We ran OFR2 on HfRuIr6 in P4/mmm and found that its computed energy gap is 0.00 eV.
When NaCu3S2 in R-3m is calculated with DD-r²SCANH with spin-orbit coupling, the computed energy gap is 1.86 eV.
When C5H13N3O3 in P-1 (-1% biaxial strain in the (001) plane) is calculated with r²SCAN0, the computed energy gap is 6.79 eV.
When Eu2O2S in P-3m1 is calculated with HSE (remark: doubtful), the computed energy gap is 1.79 eV.
We ran HISS on NiTaP2 in P6_3/mmc and found that its computed energy gap is 0.00 eV.
We ran DD-RSH-CAM on wurtzite ZnSe (+2% equibiaxial strain in (11-20), other strain components zero) and found that its computed energy gap is 2.60 eV. In experiments on ZnSe (P63mc), the band gap is 2.87 eV (at 15 K, by transmission spectroscopy, on a single crystal).
When VP2 in P6/mmm is calculated with GW (G0W0@PBEsol), the computed energy gap is 0.00 eV.
We ran HSE on NbNiGa in F-43m and found that its computed energy gap is 0.21 eV.
We ran mBJ on Ag4TeO4S in P213 (at 10 GPa) and found that its computed energy gap is 2.02 eV.
We ran r²SCAN+rVV10 on RbW3Te3 in P63/m and found that its computed energy gap is 0.00 eV.
We ran TM on SbSe in Imm2 (under biaxial strain of -4.5% in the (010) plane) and found that its computed energy gap is 0.00 eV.
We ran HSE on β-OsP4 and found that its computed energy gap is 1.99 eV. As measured, OsP4 (P-1) has a band gap of 0.6 eV (h, triclinic, powder, 450 to 500 K, thermal gap, twice the resistivity activation energy, resistivity vs temperature).